Within r²SCAN, DyBi2O4Cl [P4/mmm] (calculated at 300 K) is found to have a κ_L,a of 9.5 W m⁻¹ K⁻¹, a b-axis lattice thermal conductivity of 9.5 W m⁻¹ K⁻¹ and a κ_L along c of 1.2 W m⁻¹ K⁻¹.
CsHoCoSe3 [Cmcm] (at 600 K) was studied in r2SCAN+rVV10, where its κ_L equals 0.81 W m⁻¹ K⁻¹, its κ_lat without phonon-isotope scattering equals 0.81 W m⁻¹ K⁻¹, its lattice contribution to the thermal conductivity with 100 nm grains equals 0.70 W m⁻¹ K⁻¹, its lattice component of thermal diffusivity equals 0.57 mm²/s, its constant-volume volumetric heat capacity ρc_v equals 1.42 MJ/(m³ K) and its heat-capacity-weighted anharmonic linewidth-to-frequency ratio in percent equals 4.0.
Within r²SCAN, Na3Ca3GaP4 [P63mc] (calculated at 600 K) is found to have a κ_L,a of 1.1 W m⁻¹ K⁻¹, a b-axis lattice thermal conductivity of 1.1 W m⁻¹ K⁻¹ and a κ_L along c of 1.2 W m⁻¹ K⁻¹.
MgPtO3 [R3c] (calculated at 600 K) was studied in r²SCAN, where its κ_L,a equals 15 W m⁻¹ K⁻¹, its b-axis lattice thermal conductivity equals 15 W m⁻¹ K⁻¹ and its κ_L along c equals 19 W m⁻¹ K⁻¹.
Within r2SCAN+rVV10, orthorhombic tin monosulfide [Pnma] (calculated at 300 K) is found to have a κ_L of 2.5 W m⁻¹ K⁻¹, a κ_lat without phonon-isotope scattering of 2.5 W m⁻¹ K⁻¹, a lattice contribution to the thermal conductivity with 100 nm grains of 1.9 W m⁻¹ K⁻¹, a lattice component of thermal diffusivity of 1.5 mm²/s, a constant-volume volumetric heat capacity ρc_v of 1.60 MJ/(m³ K) and a heat-capacity-weighted anharmonic linewidth-to-frequency ratio in percent of 2.2. As measured, SnS (Pnma) has a thermal conductivity of 2.42 W/(m K) (single crystal, 300 K, light flash and DSC).
Ca3FeRhO6 [R-3c] (calculated at 600 K) was studied in r2SCAN+U, where its κ_L equals 2.5 W m⁻¹ K⁻¹, its κ_lat without phonon-isotope scattering equals 2.6 W m⁻¹ K⁻¹, its lattice contribution to the thermal conductivity with 100 nm grains equals 2.4 W m⁻¹ K⁻¹, its lattice component of thermal diffusivity equals 0.77 mm²/s, its constant-volume volumetric heat capacity ρc_v equals 3.30 MJ/(m³ K) and its heat-capacity-weighted anharmonic linewidth-to-frequency ratio in percent equals 6.9.
Within r²SCAN, GaSnAsO6 [P-31c] (calculated at 600 K) is found to have a κ_L of 10 W m⁻¹ K⁻¹, a κ_lat without phonon-isotope scattering of 10 W m⁻¹ K⁻¹, a lattice contribution to the thermal conductivity with 100 nm grains of 6.8 W m⁻¹ K⁻¹, a lattice component of thermal diffusivity of 2.7 mm²/s, a constant-volume volumetric heat capacity ρc_v of 3.68 MJ/(m³ K) and a heat-capacity-weighted anharmonic linewidth-to-frequency ratio in percent of 2.3.
FrCaH3 [Pm-3m] (at 300 K) was studied in r²SCAN, where its κ_L equals 5.3 W m⁻¹ K⁻¹, its κ_lat without phonon-isotope scattering equals 5.6 W m⁻¹ K⁻¹, its lattice contribution to the thermal conductivity with 100 nm grains equals 3.6 W m⁻¹ K⁻¹, its lattice component of thermal diffusivity equals 4.0 mm²/s, its constant-volume volumetric heat capacity ρc_v equals 1.34 MJ/(m³ K) and its heat-capacity-weighted anharmonic linewidth-to-frequency ratio in percent equals 4.7.
Within r²SCAN, MgGe(BO3)2 [R-3] (calculated at 600 K) is found to have a κ_L of 9.1 W m⁻¹ K⁻¹, a κ_lat without phonon-isotope scattering of 9.4 W m⁻¹ K⁻¹, a lattice contribution to the thermal conductivity with 100 nm grains of 7.2 W m⁻¹ K⁻¹, a lattice component of thermal diffusivity of 2.3 mm²/s, a constant-volume volumetric heat capacity ρc_v of 3.96 MJ/(m³ K) and a heat-capacity-weighted anharmonic linewidth-to-frequency ratio in percent of 1.7.
HoSI [Pmmn] (calculated at 300 K) was studied in r2SCAN+rVV10, where its κ_L equals 2.4 W m⁻¹ K⁻¹, its κ_lat without phonon-isotope scattering equals 2.5 W m⁻¹ K⁻¹, its lattice contribution to the thermal conductivity with 100 nm grains equals 1.9 W m⁻¹ K⁻¹, its lattice component of thermal diffusivity equals 2.1 mm²/s, its constant-volume volumetric heat capacity ρc_v equals 1.18 MJ/(m³ K) and its heat-capacity-weighted anharmonic linewidth-to-frequency ratio in percent equals 1.8.
Ba2ZnSi2O7 [C2/c] (calculated at 300 K) was studied in r²SCAN, where its κ_L equals 3.2 W m⁻¹ K⁻¹, its κ_lat without phonon-isotope scattering equals 3.2 W m⁻¹ K⁻¹, its lattice contribution to the thermal conductivity with 100 nm grains equals 2.3 W m⁻¹ K⁻¹, its lattice component of thermal diffusivity equals 1.6 mm²/s, its constant-volume volumetric heat capacity ρc_v equals 2.01 MJ/(m³ K) and its heat-capacity-weighted anharmonic linewidth-to-frequency ratio in percent equals 2.5.
Within r²SCAN, Ca10(PO4)6Te [P-3] (at 300 K) is found to have a κ_L,a of 1.1 W m⁻¹ K⁻¹, a b-axis lattice thermal conductivity of 1.1 W m⁻¹ K⁻¹ and a κ_L along c of 1.5 W m⁻¹ K⁻¹.